{"compound": "Sr2Fe3O3Se2", "space_group": "Pbam", "method": "r2SCAN", "vibrational contribution to the entropy at 50 K [J/(mol K)]": 27, "vibrational contribution to the entropy at 100 K [J/(mol K)]": 97, "vibrational contribution to the entropy at 200 K [J/(mol K)]": 217, "vibrational contribution to the entropy at 298 K [J/(mol K)]": 303, "vibrational contribution to the entropy at 600 K [J/(mol K)]": 467, "vibrational contribution to the entropy at 1000 K [J/(mol K)]": 592}
{"compound": "In2W3O12", "space_group": "Pbcn", "method": "r2SCAN", "vibrational contribution to the entropy at 50 K [J/(mol K)]": 56, "vibrational contribution to the entropy at 100 K [J/(mol K)]": 143, "vibrational contribution to the entropy at 200 K [J/(mol K)]": 296, "vibrational contribution to the entropy at 298 K [J/(mol K)]": 413, "vibrational contribution to the entropy at 600 K [J/(mol K)]": 661, "vibrational contribution to the entropy at 1000 K [J/(mol K)]": 864}
{"compound": "monoclinic barium disulfide (BaS2)", "space_group": "No. 15", "method": "r2SCAN+rVV10", "vibrational contribution to the entropy at 50 K [J/(mol K)]": 15.6, "vibrational contribution to the entropy at 100 K [J/(mol K)]": 42.6, "vibrational contribution to the entropy at 200 K [J/(mol K)]": 82.8, "vibrational contribution to the entropy at 298 K [J/(mol K)]": 109.5, "vibrational contribution to the entropy at 600 K [J/(mol K)]": 159.9, "vibrational contribution to the entropy at 1000 K [J/(mol K)]": 197.7}
{"compound": "orthorhombic BaGd₂S₄", "space_group": "No. 62", "method": "r2SCAN+rVV10", "vibrational contribution to the entropy at 50 K [J/(mol K)]": 28.0, "vibrational contribution to the entropy at 100 K [J/(mol K)]": 83.3, "vibrational contribution to the entropy at 200 K [J/(mol K)]": 175.7, "vibrational contribution to the entropy at 298 K [J/(mol K)]": 238.7, "vibrational contribution to the entropy at 600 K [J/(mol K)]": 356.3, "vibrational contribution to the entropy at 1000 K [J/(mol K)]": 444.5}
{"compound": "tetragonal Ga₂TeS₄", "space_group": "No. 87", "method": "r2SCAN+rVV10", "vibrational contribution to the entropy at 50 K [J/(mol K)]": 24.5, "vibrational contribution to the entropy at 100 K [J/(mol K)]": 71.4, "vibrational contribution to the entropy at 200 K [J/(mol K)]": 153.3, "vibrational contribution to the entropy at 298 K [J/(mol K)]": 212.8, "vibrational contribution to the entropy at 600 K [J/(mol K)]": 328.3, "vibrational contribution to the entropy at 1000 K [J/(mol K)]": 415.8}
{"compound": "MnFeSiO4", "space_group": "Pnma", "method": "r2SCAN+U", "vibrational contribution to the entropy at 50 K [J/(mol K)]": 6.3, "vibrational contribution to the entropy at 100 K [J/(mol K)]": 29.4, "vibrational contribution to the entropy at 200 K [J/(mol K)]": 81.9, "vibrational contribution to the entropy at 298 K [J/(mol K)]": 126.7, "vibrational contribution to the entropy at 600 K [J/(mol K)]": 227.5, "vibrational contribution to the entropy at 1000 K [J/(mol K)]": 310.8}
{"compound": "orthorhombic InGaN₂", "space_group": "No. 26", "method": "r2SCAN", "vibrational contribution to the entropy at 50 K [J/(mol K)]": 5.2, "vibrational contribution to the entropy at 100 K [J/(mol K)]": 20.0, "vibrational contribution to the entropy at 200 K [J/(mol K)]": 50.8, "vibrational contribution to the entropy at 298 K [J/(mol K)]": 77.2, "vibrational contribution to the entropy at 600 K [J/(mol K)]": 136.0, "vibrational contribution to the entropy at 1000 K [J/(mol K)]": 184.4}
{"compound": "monoclinic Sr₂PdIrO₆", "space_group": "No. 12", "method": "r2SCAN", "vibrational contribution to the entropy at 50 K [J/(mol K)]": 19, "vibrational contribution to the entropy at 100 K [J/(mol K)]": 64, "vibrational contribution to the entropy at 200 K [J/(mol K)]": 154, "vibrational contribution to the entropy at 298 K [J/(mol K)]": 226, "vibrational contribution to the entropy at 600 K [J/(mol K)]": 380, "vibrational contribution to the entropy at 1000 K [J/(mol K)]": 502}
{"compound": "orthorhombic LiMnFeO₄", "space_group": "No. 74", "method": "r2SCAN+U", "vibrational contribution to the entropy at 50 K [J/(mol K)]": 2.8, "vibrational contribution to the entropy at 100 K [J/(mol K)]": 16.1, "vibrational contribution to the entropy at 200 K [J/(mol K)]": 58.1, "vibrational contribution to the entropy at 298 K [J/(mol K)]": 102.2, "vibrational contribution to the entropy at 600 K [J/(mol K)]": 204.4, "vibrational contribution to the entropy at 1000 K [J/(mol K)]": 288.4}
{"compound": "hexagonal lithium barium orthosilicate (Li2BaSiO4)", "space_group": "No. 185", "method": "r2SCAN", "vibrational contribution to the entropy at 50 K [J/(mol K)]": 14.4, "vibrational contribution to the entropy at 100 K [J/(mol K)]": 41.6, "vibrational contribution to the entropy at 200 K [J/(mol K)]": 98.4, "vibrational contribution to the entropy at 298 K [J/(mol K)]": 148.0, "vibrational contribution to the entropy at 600 K [J/(mol K)]": 261.6, "vibrational contribution to the entropy at 1000 K [J/(mol K)]": 356.8}
{"compound": "monoclinic dicalcium ruthenate (Ca2RuO4)", "space_group": "No. 14", "method": "r2SCAN", "vibrational contribution to the entropy at 50 K [J/(mol K)]": 7.7, "vibrational contribution to the entropy at 100 K [J/(mol K)]": 32.9, "vibrational contribution to the entropy at 200 K [J/(mol K)]": 93.1, "vibrational contribution to the entropy at 298 K [J/(mol K)]": 144.9, "vibrational contribution to the entropy at 600 K [J/(mol K)]": 252.7, "vibrational contribution to the entropy at 1000 K [J/(mol K)]": 338.8}
{"compound": "Ba2SrY2Cu2PtO10", "space_group": "C2/m", "method": "r2SCAN", "vibrational contribution to the entropy at 50 K [J/(mol K)]": 34, "vibrational contribution to the entropy at 100 K [J/(mol K)]": 119, "vibrational contribution to the entropy at 200 K [J/(mol K)]": 290, "vibrational contribution to the entropy at 298 K [J/(mol K)]": 425, "vibrational contribution to the entropy at 600 K [J/(mol K)]": 707, "vibrational contribution to the entropy at 1000 K [J/(mol K)]": 929}
{"compound": "cubic La₄Pb₃", "space_group": "No. 220", "method": "r2SCAN", "vibrational contribution to the entropy at 50 K [J/(mol K)]": 75.6, "vibrational contribution to the entropy at 100 K [J/(mol K)]": 170.1, "vibrational contribution to the entropy at 200 K [J/(mol K)]": 283.5, "vibrational contribution to the entropy at 298 K [J/(mol K)]": 352.1, "vibrational contribution to the entropy at 600 K [J/(mol K)]": 473.2, "vibrational contribution to the entropy at 1000 K [J/(mol K)]": 562.1}
{"compound": "hexagonal SrZnOTe", "space_group": "No. 186", "method": "r2SCAN", "vibrational contribution to the entropy at 50 K [J/(mol K)]": 18.4, "vibrational contribution to the entropy at 100 K [J/(mol K)]": 52.0, "vibrational contribution to the entropy at 200 K [J/(mol K)]": 103.2, "vibrational contribution to the entropy at 298 K [J/(mol K)]": 138.4, "vibrational contribution to the entropy at 600 K [J/(mol K)]": 204.8, "vibrational contribution to the entropy at 1000 K [J/(mol K)]": 255.2}
{"compound": "CdBeTe2", "space_group": "Pna21", "method": "r2SCAN+rVV10", "vibrational contribution to the entropy at 50 K [J/(mol K)]": 25.6, "vibrational contribution to the entropy at 100 K [J/(mol K)]": 61.2, "vibrational contribution to the entropy at 200 K [J/(mol K)]": 112.0, "vibrational contribution to the entropy at 298 K [J/(mol K)]": 146.8, "vibrational contribution to the entropy at 600 K [J/(mol K)]": 212.8, "vibrational contribution to the entropy at 1000 K [J/(mol K)]": 263.2}
{"compound": "orthorhombic Sm(SeO₃)Cl", "space_group": "No. 62", "method": "r2SCAN", "vibrational contribution to the entropy at 50 K [J/(mol K)]": 21.6, "vibrational contribution to the entropy at 100 K [J/(mol K)]": 59.4, "vibrational contribution to the entropy at 200 K [J/(mol K)]": 120.6, "vibrational contribution to the entropy at 298 K [J/(mol K)]": 165.6, "vibrational contribution to the entropy at 600 K [J/(mol K)]": 258.0, "vibrational contribution to the entropy at 1000 K [J/(mol K)]": 331.2}
{"compound": "defect chalcopyrite cadmium aluminum selenide (CdAl2Se4)", "space_group": "No. 82", "method": "r2SCAN+rVV10", "vibrational contribution to the entropy at 50 K [J/(mol K)]": 34.3, "vibrational contribution to the entropy at 100 K [J/(mol K)]": 89.6, "vibrational contribution to the entropy at 200 K [J/(mol K)]": 176.4, "vibrational contribution to the entropy at 298 K [J/(mol K)]": 238.0, "vibrational contribution to the entropy at 600 K [J/(mol K)]": 354.2, "vibrational contribution to the entropy at 1000 K [J/(mol K)]": 441.7}
{"compound": "monoclinic yttrium oxysulfate (Y2O2(SO4))", "space_group": "No. 15", "method": "r2SCAN", "vibrational contribution to the entropy at 50 K [J/(mol K)]": 9.0, "vibrational contribution to the entropy at 100 K [J/(mol K)]": 37.8, "vibrational contribution to the entropy at 200 K [J/(mol K)]": 103.5, "vibrational contribution to the entropy at 298 K [J/(mol K)]": 159.3, "vibrational contribution to the entropy at 600 K [J/(mol K)]": 284.4, "vibrational contribution to the entropy at 1000 K [J/(mol K)]": 390.6}
{"compound": "BaY2CuO5", "space_group": "Pnma", "expt.": "standard entropy = 209.4 J/(mol K) (orthorhombic Pnma, ceramic, 298 K, integration of measured heat capacity)", "method": "r2SCAN", "vibrational contribution to the entropy at 50 K [J/(mol K)]": 14.4, "vibrational contribution to the entropy at 100 K [J/(mol K)]": 53.1, "vibrational contribution to the entropy at 200 K [J/(mol K)]": 138.6, "vibrational contribution to the entropy at 298 K [J/(mol K)]": 207.0, "vibrational contribution to the entropy at 600 K [J/(mol K)]": 349.2, "vibrational contribution to the entropy at 1000 K [J/(mol K)]": 460.8}
{"compound": "PtO2N2", "space_group": "R-3m", "method": "r2SCAN+rVV10", "vibrational contribution to the entropy at 50 K [J/(mol K)]": 14.0, "vibrational contribution to the entropy at 100 K [J/(mol K)]": 41.0, "vibrational contribution to the entropy at 200 K [J/(mol K)]": 84.5, "vibrational contribution to the entropy at 298 K [J/(mol K)]": 118.0, "vibrational contribution to the entropy at 600 K [J/(mol K)]": 189.5, "vibrational contribution to the entropy at 1000 K [J/(mol K)]": 247.5}
{"compound": "triclinic Sr₄Cr₃O₉", "space_group": "No. 1", "method": "r2SCAN+U", "vibrational contribution to the entropy at 50 K [J/(mol K)]": 24, "vibrational contribution to the entropy at 100 K [J/(mol K)]": 88, "vibrational contribution to the entropy at 200 K [J/(mol K)]": 224, "vibrational contribution to the entropy at 298 K [J/(mol K)]": 339, "vibrational contribution to the entropy at 600 K [J/(mol K)]": 584, "vibrational contribution to the entropy at 1000 K [J/(mol K)]": 781}
{"compound": "tetragonal Bi₂OSe₂", "space_group": "No. 129", "method": "r2SCAN+rVV10", "vibrational contribution to the entropy at 50 K [J/(mol K)]": 38.0, "vibrational contribution to the entropy at 100 K [J/(mol K)]": 88.0, "vibrational contribution to the entropy at 200 K [J/(mol K)]": 158.0, "vibrational contribution to the entropy at 298 K [J/(mol K)]": 203.5, "vibrational contribution to the entropy at 600 K [J/(mol K)]": 288.0, "vibrational contribution to the entropy at 1000 K [J/(mol K)]": 351.0}
{"compound": "monoclinic NiBSe₃", "space_group": "No. 12", "method": "r2SCAN+rVV10", "vibrational contribution to the entropy at 50 K [J/(mol K)]": 10.5, "vibrational contribution to the entropy at 100 K [J/(mol K)]": 37.5, "vibrational contribution to the entropy at 200 K [J/(mol K)]": 90.5, "vibrational contribution to the entropy at 298 K [J/(mol K)]": 130.0, "vibrational contribution to the entropy at 600 K [J/(mol K)]": 209.0, "vibrational contribution to the entropy at 1000 K [J/(mol K)]": 270.5}
{"compound": "LiGaAs2O7", "space_group": "C2", "method": "r2SCAN", "vibrational contribution to the entropy at 50 K [J/(mol K)]": 13, "vibrational contribution to the entropy at 100 K [J/(mol K)]": 50, "vibrational contribution to the entropy at 200 K [J/(mol K)]": 131, "vibrational contribution to the entropy at 298 K [J/(mol K)]": 201, "vibrational contribution to the entropy at 600 K [J/(mol K)]": 359, "vibrational contribution to the entropy at 1000 K [J/(mol K)]": 490}
{"compound": "triclinic Mn₂VS₄", "space_group": "No. 2", "method": "r2SCAN", "vibrational contribution to the entropy at 50 K [J/(mol K)]": 13.3, "vibrational contribution to the entropy at 100 K [J/(mol K)]": 51.1, "vibrational contribution to the entropy at 200 K [J/(mol K)]": 130.2, "vibrational contribution to the entropy at 298 K [J/(mol K)]": 189.7, "vibrational contribution to the entropy at 600 K [J/(mol K)]": 305.2, "vibrational contribution to the entropy at 1000 K [J/(mol K)]": 392.7}
{"compound": "MgHgSi2P4", "space_group": "I-4", "method": "r2SCAN", "vibrational contribution to the entropy at 50 K [J/(mol K)]": 24.8, "vibrational contribution to the entropy at 100 K [J/(mol K)]": 64.0, "vibrational contribution to the entropy at 200 K [J/(mol K)]": 140.8, "vibrational contribution to the entropy at 298 K [J/(mol K)]": 202.4, "vibrational contribution to the entropy at 600 K [J/(mol K)]": 329.6, "vibrational contribution to the entropy at 1000 K [J/(mol K)]": 428.8}
{"compound": "cubic HoIn₃", "space_group": "No. 221", "method": "r2SCAN", "vibrational contribution to the entropy at 50 K [J/(mol K)]": 31.2, "vibrational contribution to the entropy at 100 K [J/(mol K)]": 81.2, "vibrational contribution to the entropy at 200 K [J/(mol K)]": 144.8, "vibrational contribution to the entropy at 298 K [J/(mol K)]": 183.2, "vibrational contribution to the entropy at 600 K [J/(mol K)]": 252.4, "vibrational contribution to the entropy at 1000 K [J/(mol K)]": 303.2}
{"compound": "tetragonal K₅Pr₄Si₄O₁₆F", "space_group": "No. 82", "method": "r2SCAN", "vibrational contribution to the entropy at 50 K [J/(mol K)]": 39, "vibrational contribution to the entropy at 100 K [J/(mol K)]": 168, "vibrational contribution to the entropy at 200 K [J/(mol K)]": 426, "vibrational contribution to the entropy at 298 K [J/(mol K)]": 630, "vibrational contribution to the entropy at 600 K [J/(mol K)]": 1071, "vibrational contribution to the entropy at 1000 K [J/(mol K)]": 1431}
{"compound": "monoclinic Na₂Ni₃(PO₄)₂(OH)₂", "space_group": "No. 12", "method": "r2SCAN+U", "vibrational contribution to the entropy at 50 K [J/(mol K)]": 21, "vibrational contribution to the entropy at 100 K [J/(mol K)]": 82, "vibrational contribution to the entropy at 200 K [J/(mol K)]": 211, "vibrational contribution to the entropy at 298 K [J/(mol K)]": 323, "vibrational contribution to the entropy at 600 K [J/(mol K)]": 576, "vibrational contribution to the entropy at 1000 K [J/(mol K)]": 790}
{"compound": "monoclinic strontium sulfite (SrSO3)", "space_group": "No. 11", "method": "r2SCAN", "vibrational contribution to the entropy at 50 K [J/(mol K)]": 8.5, "vibrational contribution to the entropy at 100 K [J/(mol K)]": 32.0, "vibrational contribution to the entropy at 200 K [J/(mol K)]": 75.5, "vibrational contribution to the entropy at 298 K [J/(mol K)]": 109.0, "vibrational contribution to the entropy at 600 K [J/(mol K)]": 180.5, "vibrational contribution to the entropy at 1000 K [J/(mol K)]": 240.0}
{"compound": "tetragonal Ra₃TiS₅", "space_group": "No. 140", "method": "r2SCAN+rVV10", "vibrational contribution to the entropy at 50 K [J/(mol K)]": 60.3, "vibrational contribution to the entropy at 100 K [J/(mol K)]": 145.8, "vibrational contribution to the entropy at 200 K [J/(mol K)]": 266.4, "vibrational contribution to the entropy at 298 K [J/(mol K)]": 347.4, "vibrational contribution to the entropy at 600 K [J/(mol K)]": 497.7, "vibrational contribution to the entropy at 1000 K [J/(mol K)]": 611.1}
{"compound": "monoclinic Cs₂RbFe(CN)₆", "space_group": "No. 14", "method": "r2SCAN", "vibrational contribution to the entropy at 50 K [J/(mol K)]": 98, "vibrational contribution to the entropy at 100 K [J/(mol K)]": 203, "vibrational contribution to the entropy at 200 K [J/(mol K)]": 357, "vibrational contribution to the entropy at 298 K [J/(mol K)]": 470, "vibrational contribution to the entropy at 600 K [J/(mol K)]": 696, "vibrational contribution to the entropy at 1000 K [J/(mol K)]": 878}